Calculated properties

1. rock-salt CaTe (space group Fm-3m), at 1.5 GPa: PBEsol on HSE06 bands + SOC isotropic average of the electron mobility at T = 300 K 113.9 cm² V⁻¹ s⁻¹, directionally averaged hole mobility at 300 K 94.20 cm² V⁻¹ s⁻¹
2. YSeH (space group P-6m2), +2.4% uniaxial strain along [11-20]: PBEsol on HSE06 bands + SOC isotropic average of the electron mobility at T = 300 K 353.5 cm² V⁻¹ s⁻¹, μ_n (∥ stress, 300 K) 421.3 cm² V⁻¹ s⁻¹, average electron mobility perpendicular to the stress at 300 K 319.7 cm² V⁻¹ s⁻¹, directionally averaged hole mobility at 300 K 421.3 cm² V⁻¹ s⁻¹, hole mobility along the stress direction at 300 K 561.2 cm² V⁻¹ s⁻¹, average hole mobility perpendicular to the stress at 300 K 351.4 cm² V⁻¹ s⁻¹
3. ZnO (space group F-43m): PBEsol on HSE06 bands + SOC isotropic average of the electron mobility at T = 300 K 312.6 cm² V⁻¹ s⁻¹, 300 K electron mobility averaged within the strain plane 312.6 cm² V⁻¹ s⁻¹, electron mobility μ_⊥ (perpendicular to the strained plane, T = 300 K) 312.6 cm² V⁻¹ s⁻¹; vs measured: ZnO (wurtzite, P63mc): electron mobility = 200 cm²/(V s) (bulk)
4. aluminum antimonide (AlSb), under uniaxial strain of +1.5% in the [001] direction: PBEsol on HSE06 bands + SOC isotropic average of the electron mobility at T = 300 K 419.3 cm² V⁻¹ s⁻¹, μ_n (∥ stress, 300 K) 570.3 cm² V⁻¹ s⁻¹, average electron mobility perpendicular to the stress at 300 K 343.8 cm² V⁻¹ s⁻¹, directionally averaged hole mobility at 300 K 683.0 cm² V⁻¹ s⁻¹, hole mobility along the stress direction at 300 K 533.5 cm² V⁻¹ s⁻¹, average hole mobility perpendicular to the stress at 300 K 757.7 cm² V⁻¹ s⁻¹; vs measured: unstrained AlSb (cubic, F-43m): electron mobility = 200 cm²/(V s) (300 K), hole mobility = 400 cm²/(V s)
5. gallium phosphide (GaP), biaxially strained by -0.75% in the (001) plane: PBEsol on HSE06 bands + SOC isotropic average of the electron mobility at T = 300 K 351.7 cm² V⁻¹ s⁻¹, 300 K electron mobility averaged within the strain plane 286.2 cm² V⁻¹ s⁻¹, electron mobility μ_⊥ (perpendicular to the strained plane, T = 300 K) 482.6 cm² V⁻¹ s⁻¹, directionally averaged hole mobility at 300 K 307.2 cm² V⁻¹ s⁻¹, μ_h (strain-plane average, 300 K) 320.6 cm² V⁻¹ s⁻¹, hole drift mobility perpendicular to the plane of strain (T = 300 K) 280.6 cm² V⁻¹ s⁻¹; vs measured: GaP (zincblende, F-43m): electron mobility = 160 cm²/(V s) (300 K, donor density about 1e17 cm-3); unstrained GaP (F-43m): hole mobility = 135 cm²/(V s) (295 K, Hall mobility)
6. 3C-silicon carbide, under uniaxial strain of +1% in the [110] direction: PBEsol on HSE06 bands + SOC isotropic average of the electron mobility at T = 300 K 2325 cm² V⁻¹ s⁻¹, μ_n (∥ stress, 300 K) 3172 cm² V⁻¹ s⁻¹, average electron mobility perpendicular to the stress at 300 K 1901 cm² V⁻¹ s⁻¹, directionally averaged hole mobility at 300 K 212.6 cm² V⁻¹ s⁻¹, hole mobility along the stress direction at 300 K 122.6 cm² V⁻¹ s⁻¹, average hole mobility perpendicular to the stress at 300 K 257.6 cm² V⁻¹ s⁻¹; vs measured: SiC (3C, F-43m): hole mobility = 0.005 m²/(V s), or 50 cm²/(V s) (300 K, undoped); unstrained SiC (zincblende, F-43m): electron mobility = 950 cm²/(V s) (298 K)
7. Al2InBN4 (space group P-42m), under uniaxial strain of -1% in the [001] direction: PBEsol on HSE06 bands + SOC isotropic average of the electron mobility at T = 300 K 732.2 cm² V⁻¹ s⁻¹, μ_n (∥ stress, 300 K) 528.3 cm² V⁻¹ s⁻¹, average electron mobility perpendicular to the stress at 300 K 834.1 cm² V⁻¹ s⁻¹, directionally averaged hole mobility at 300 K 203.1 cm² V⁻¹ s⁻¹, hole mobility along the stress direction at 300 K 357.7 cm² V⁻¹ s⁻¹, average hole mobility perpendicular to the stress at 300 K 125.8 cm² V⁻¹ s⁻¹
8. zinc-blende CdSe (space group F-43m): PBEsol on HSE06 bands + SOC isotropic average of the electron mobility at T = 300 K 750.9 cm² V⁻¹ s⁻¹, directionally averaged hole mobility at 300 K 50.04 cm² V⁻¹ s⁻¹; vs measured: electron mobility = 500 cm²/(V s) (β, single crystal, 300 K, largest measured, nearly pure), hole mobility = 10 cm²/(V s) (zincblende, intrinsic)
9. rock-salt CaS (space group Fm-3m), +2% uniaxial strain along [001]: PBEsol on HSE06 bands + SOC isotropic average of the electron mobility at T = 300 K 74.06 cm² V⁻¹ s⁻¹, μ_n (∥ stress, 300 K) 75.42 cm² V⁻¹ s⁻¹, average electron mobility perpendicular to the stress at 300 K 73.38 cm² V⁻¹ s⁻¹
10. cubic boron arsenide, under uniaxial strain of +2.4% in the [001] direction: PBEsol on HSE06 bands + SOC isotropic average of the electron mobility at T = 300 K 1585 cm² V⁻¹ s⁻¹, μ_n (∥ stress, 300 K) 2208 cm² V⁻¹ s⁻¹, average electron mobility perpendicular to the stress at 300 K 1274 cm² V⁻¹ s⁻¹, directionally averaged hole mobility at 300 K 5120 cm² V⁻¹ s⁻¹, hole mobility along the stress direction at 300 K 5289 cm² V⁻¹ s⁻¹, average hole mobility perpendicular to the stress at 300 K 5035 cm² V⁻¹ s⁻¹
11. YAlN2 (space group P3m1), -1.5% biaxial strain in the (0001) plane: PBEsol on HSE06 bands + SOC isotropic average of the electron mobility at T = 300 K 358.2 cm² V⁻¹ s⁻¹, 300 K electron mobility averaged within the strain plane 385.5 cm² V⁻¹ s⁻¹, electron mobility μ_⊥ (perpendicular to the strained plane, T = 300 K) 303.8 cm² V⁻¹ s⁻¹, directionally averaged hole mobility at 300 K 17.93 cm² V⁻¹ s⁻¹, μ_h (strain-plane average, 300 K) 20.86 cm² V⁻¹ s⁻¹, hole drift mobility perpendicular to the plane of strain (T = 300 K) 12.06 cm² V⁻¹ s⁻¹
12. MgZnSe2 (space group P3m1), -1% biaxial strain in the (0001) plane: PBEsol on HSE06 bands + SOC isotropic average of the electron mobility at T = 300 K 480.2 cm² V⁻¹ s⁻¹, 300 K electron mobility averaged within the strain plane 498.5 cm² V⁻¹ s⁻¹, electron mobility μ_⊥ (perpendicular to the strained plane, T = 300 K) 443.5 cm² V⁻¹ s⁻¹, directionally averaged hole mobility at 300 K 45.45 cm² V⁻¹ s⁻¹, μ_h (strain-plane average, 300 K) 58.88 cm² V⁻¹ s⁻¹, hole drift mobility perpendicular to the plane of strain (T = 300 K) 18.60 cm² V⁻¹ s⁻¹